Simulation summary

r²SCAN gives NaCdOF (space group P4/nmm) a magnetic moment of 0.00 μB/atom. r2SCAN+rVV10 predicts that La5C2I9 (space group Iba2) has a ρ_calc of 5.32 g/cm3, a decomposition energy ΔEd (compound minus competing phases) of 22 meV/atom and a cohesive energy (E_coh) of 4.62 eV/atom. r²SCAN gives Ga2Li (space group P4/nmm) an E_f of -0.18 eV/atom. r²SCAN gives Ba4GeO12Ti3 (space group R3m) an electronic dielectric permittivity εel (r2SCAN meta-GGA) of 5.31. r2SCAN+rVV10 predicts that AlKTe2 (space group C2/c) has a ρ_calc of 3.80 g/cm3, a decomposition energy ΔEd (compound minus competing phases) of 10 meV/atom and a cohesive energy (E_coh) of 3.36 eV/atom. HSE06 gives NiAs-type BaO (space group P63/mmc) a computed minimum vertical gap between the valence and conduction bands of 3.84 eV. As measured, BaO (NaCl type, Fm-3m) has a smallest direct gap of 3.98 eV (single crystal, 2 K, direct gap at X point). PBE gives Hf3N4 (space group Fd-3m) an E_f of -1.57 eV/atom. r²SCAN gives MoSiC2 (space group R3m) an E_f of 0.22 eV/atom. PBEsol gives AsB3N2 (space group I-4m2) ((001) plane strained biaxially by +1.6%) an a-axis lattice constant of 2.876 Å, a c-axis length of 12.03 Å, a ρ_calc of 4.519 g/cm3, an average nearest-neighbor distance ⟨dNN⟩ of 1.714 Å, a minimum first-shell distance around As of 1.958 Å and a d_max from As to its first coordination shell of 1.958 Å. r2SCAN+rVV10 predicts that CdNaP (space group P63/mmc) has a wavenumber of the softest optical phonon of -62 cm⁻¹ and a highest Γ-point phonon frequency including LO–TO splitting of 335 cm⁻¹. HSE06 gives LuThTeBr5 (space group Pm) a computed minimum vertical gap between the valence and conduction bands of 2.29 eV. PBEsol predicts that rock-salt titanium carbide ((110) plane strained biaxially by +1.6%, remaining dimensions unchanged) has a wavenumber of the lowest-lying optical phonon at the Brillouin zone centre (negative if imaginary) of 497.1 cm⁻¹, a total EPC strength λ of 0.208 and a mean free path of electrons at 300 K of 19.39 nm. r2SCAN+rVV10 gives RbZnSb (space group P63/mmc) an energy released on O2 uptake of 5.99 eV per molecule and an O2 uptake by weight in the first reaction step of 5.9 %. r²SCAN gives CsRe2P2 (space group I4/mmm) a ρ_calc of 8.33 g/cm3, a cohesive energy (E_coh) of 4.84 eV/atom and a total density of states (TDOS) at EF of 0.50 per eV per atom. r²SCAN gives C15 TaV2 an average volume per atom of 14.9 Å^3/atom. As measured, it has a volume of 15.29 Å³/atom (diffraction). PBEsol predicts that HSTa (space group P-3m1) has an E_f of -0.74 eV/atom. PBE gives TbAuGe (space group P63mc) a ρ_calc of 11.10 g/cm3, a decomposition energy ΔEd (compound minus competing phases) of -79 meV/atom and a total density of states (TDOS) at EF of 0.15 per eV per atom. r2SCAN+U predicts that Fe2HgO6Ta (space group P-1) has a magnetic moment of 0.00 μB/atom. LDA predicts that AlBN2 (space group R3m) (uniaxial strain ε = +1% along [0001]) has a strain energy Es of 1.612 meV/atom and a uniaxial stress σ (positive in tension) of 6.582 GPa. r2SCAN+U gives CrF7Li5 (space group P1) (remark: the magnetic order is undecided) a magnetic moment of 0.31 μB/atom. GW (G₀W₀@PBE) gives zinc-blende BP (space group F-43m) (at 10 GPa) a computed lowest direct bandgap of 4.410 eV. Measurements on BP (F-43m) find a smallest direct gap of 4.25 eV (film, photo- and electroreflectance). HSE06 predicts that LiLuSe2 (space group P4/mmm) has a computed minimum vertical gap between the valence and conduction bands of 1.02 eV and a ρ_calc of 6.43 g/cm3. PBE predicts that Ag2BiS4Y (space group P3m1) has a mh* along the heaviest direction of 2.48 m_e, a hole DOS mass of 5.43 m_e, a splitting between the top two valence bands at the VBM of 0.48 eV, a smallest separation ΔE_min to the next band for near-edge hole states of 0.22 eV and a Nv*K* (holes) of 7.6. PBE+D3(BJ) predicts that a freestanding sheet of MoS2Te2W (space group Pm) (1-layer slab) has a cleavage energy Ecl of 0.40 J/m^2.